Within SCAN+rVV10, the (001) surface of AuLa (space group Pnma) (11.8 Å film) (remark: doubtful: it includes the strain energy of another functional's geometry) is found to have a surface energy σ of 1.21 J/m2.
F on S's site in Zn3TeS2 (space group Cc) (site 4a at 0.4 0.26 0.64, in the growth that favours it most) was studied in r2SCAN with HSE06 band edges (remark: further charges may be stable), where its formation energy E_f of the defect with charge +1 for a Fermi level at the top of the valence band equals -0.19 eV and its formation energy E_f of the defect with charge -1 for a Fermi level at the top of the valence band equals 3.34 eV.
Within r²SCAN, Cs3H6Ir (space group Fm-3m) is found to have an elastic constant C11 of 44.0 GPa, an elastic constant C12 of 13.3 GPa and an elastic constant C44 of 11.4 GPa.
FeO3Y (space group R-3c) was studied in r2SCAN+U, where its magnetic moment per atom equals 0.00 Bohr magnetons per atom.
Ag2F8GaSr (space group P2/m) was studied in r²SCAN, where its principal EFG component Vzz at the Ga site equals 3.47 ×10²¹ V/m², its η of the EFG at Ga equals 0.41, its unsigned quadrupole coupling constant (QCC) of Ga equals 14.4 MHz and its Ga NQR frequency ν_NQR (highest line) equals 7.38 MHz.
Within r2SCAN+U, Fe2LaO7Sr2 (space group I4/mmm) is found to have a transport spin polarization of 100 %.
Within CAM-B3LYP, Ba2OTe (space group P4/nmm) (+4.5% shear strain between [001] and [100]) is found to have a theoretical band gap of 5.38 eV. In the lab, unstrained Ba2OTe (P4/nmm) shows an optical gap of 3.0 eV (approximate value).
Within HSE06 with spin–orbit coupling, electron transport in AsBa4BiO (space group I4mm) is found to have a largest ratio of power factor to scattering time at 900 K with a thermopower of at least 100 μV/K in magnitude of 12 ×10¹⁰ W/(m K² s).
AmKSe4Si (space group P21) was studied in r2SCAN+rVV10 shifted to the HSE06 gap, where its theoretical excess of the optical onset over the energy gap equals 0.11 eV, its photon energy hν at the 10 per micron onset of direct absorption equals 1.84 eV, its α at 589 nm (direct transitions only) equals 13 per μm and its theoretical maximum power conversion efficiency of a 0.5 μm thick solar cell from direct absorption equals 27.9 %.
Within r2SCAN+rVV10 with HSE06 band edges, the ZrN(100)/cubic C(100) interface (remark: this method failed a lab check: a barrier's change between two metals on one substrate) is found to have an Ec − EF at the interface of 4.78 eV and an EF − Ev at the interface of 0.525 eV.
Ag2Si2Sr (space group I4/mmm) (+2% biaxial strain in the (001) plane) was studied in PBEsol, where its volume equals 20.0 Å^3/atom. When unstrained Ag2Si2Sr (I4/mmm) is measured, the volume is 20.11 Å³/atom (diffraction).
Ca2K2Se6U (space group C2/m) was studied in r2SCAN+rVV10, where its theoretical Eg^dir (with SOC) equals 0.86 eV.
Within MS0, BiCa3H3Sb2Zn3 (space group R3) is found to have a theoretical band gap of 0.90 eV.
Within r2SCAN+rVV10, CsFePuSe3 (space group Cmcm) is found to have a nearest-neighbour Fe–Se distance of 2.43 Å, a nearest-neighbour Pu–Se distance of 2.87 Å and a nearest-neighbour Cs–Se distance of 3.60 Å.
Al2CaZn2 (space group P4/nmm) was studied in r²SCAN, where its ρλ figure of merit along the worst transport axis equals 13.5 ×10⁻¹⁶ Ω m².
Within r²SCAN, Fe11Nb6Zr2 (space group P-6m2) is found to have a largest site-resolved magnetic moment of 2.63 Bohr magnetons, a magnetisation μ0M of 0.92 T, a Fermi-level spin polarization magnitude of 15 % and an energy by which FM order is favored over the best competing order of 4 meV per magnetic atom.
Within r²SCAN, Ti2TaVN6 (space group P4mm) is found to have a density of 4.80 g/cm³, an energy relative to competing phases of 169 meV atom⁻¹, an energy of cohesion of 6.31 eV/atom and a total DOS at the Fermi energy of 0.01 per eV per atom.
Within r²SCAN, ZrTaAu (space group P4/nmm) is found to have a bare conduction-electron plasma energy Ep of 4.36 eV, a lowest unscreened intraband plasma energy over electric-field directions of 3.33 eV, an energy of the lowest plasmon mode of 15.38 eV, an αs (opaque sample) of 46 %, a visible light transmittance of a 10 nm film of 22 % and a width of the hyperbolic region of 0.00 eV.
Within r2SCAN shifted to the HSE06 gap, beta-LaSc3(BO3)4 (space group R32) is found to have a long-wavelength index of refraction of 1.82, an electronic part of the relative permittivity (εel) of 3.30, an optical constant n at 589 nm of 1.84, a static electronic birefringence of 0.028, a birefringence at a wavelength of 589 nm of 0.029 and an Abbe number of 49. When LaSc3(BO3)4 (phase not stated) is measured, the refractive index is 1.828 (single crystal, at 1000 nm, along z).
AsSn3Ti5 (space group P63/mcm) was studied in r²SCAN, where its bare conduction-electron plasma energy Ep equals 2.44 eV, its lowest unscreened intraband plasma energy over electric-field directions equals 2.05 eV, its energy of the lowest plasmon mode equals 17.05 eV, its αs (opaque sample) equals 47 %, its visible light transmittance of a 10 nm film equals 29 % and its width of the hyperbolic region equals 0.00 eV.
Within r2SCAN+rVV10, AlAs2Rb2Tl (space group Ibam) is found to have an unsigned quadrupole coupling constant (QCC) of As of 21.3 MHz and an As NQR frequency ν_NQR (highest line) of 12.1 MHz.
Within r²SCAN, AlIrSi (space group Pmn21) is found to have an Ir 5d partial density of states at the Fermi level per eV per Ir atom of 0.28, an Al 3p partial density of states at the Fermi level per eV per Al atom of 0.17 and a Si 3p partial density of states at the Fermi level per eV per Si atom of 0.22.
Within r²SCAN, Al2Mg9Sr (space group I41/amd) is found to have a principal EFG component Vzz at the Sr site of -0.99 ×10²¹ V/m², a η of the EFG at Sr of 0.00, an unsigned quadrupole coupling constant (QCC) of Sr of 7.27 MHz, a Sr NQR frequency ν_NQR (highest line) of 1.21 MHz, a principal EFG component Vzz at the Al site of -1.02 ×10²¹ V/m² and a η of the EFG at Al of 0.99.
Within revPBE+D3, Ga2MgS4 (space group C2/c) is found to have a volume of 20.1 Å^3/atom. Experimentally, Ga2MgS4 (C2/c) has a volume of 20.81 Å³/atom (diffraction).
FeMo5Rh6 (space group Immm) was studied in r²SCAN, where its volume equals 14.3 Å^3/atom.
Within r²SCAN, HfNb2Ga (space group Cmcm) is found to have an unsigned quadrupole coupling constant (QCC) of Ga of 21.2 MHz and a Ga NQR frequency ν_NQR (highest line) of 10.8 MHz.
Zr4CrS4 (space group I4/m) was studied in MACE-MPA-0 (machine-learned potential), where its lowest zone-center optical phonon frequency (negative if imaginary) equals 83.70 1/cm.
C19H15NO2S (space group P-1) was studied in r2SCAN+rVV10 shifted to the HSE06 gap, where its photon energy hν at the 1 per micron onset of direct absorption equals 2.98 eV, its theoretical excess of the optical onset over the energy gap equals 0.05 eV, its photon energy hν at the 10 per micron onset of direct absorption equals 3.35 eV, its α at 589 nm (direct transitions only) equals 0.00 per μm and its theoretical maximum power conversion efficiency of a 0.5 μm thick solar cell from direct absorption equals 4.8 %.
Within r²SCAN, Al2BaO4 (space group P-31m) is found to have a ΔHf of -3.32 eV/atom. Measurements on Al2BaO4 (P63) find a formation enthalpy of -557.88 kcal/mol (298 K).
Cu2O (space group Pn-3m) was studied in GLLB-SC, where its theoretical band gap equals 1.11 eV. Measurements on Cu2O (Pn-3m) find a band gap of 2.0 eV (cuprite).
ClLi4N (space group R-3m) (+0.5% biaxial strain in the (0001) plane) was studied in PBEsol (remark: without LO-TO splitting), where its top zone-centre optical mode equals 621 1/cm.
Within r²SCAN, K2InGaS4 (space group C2/c) is found to have a volume of 26.7 Å^3/atom.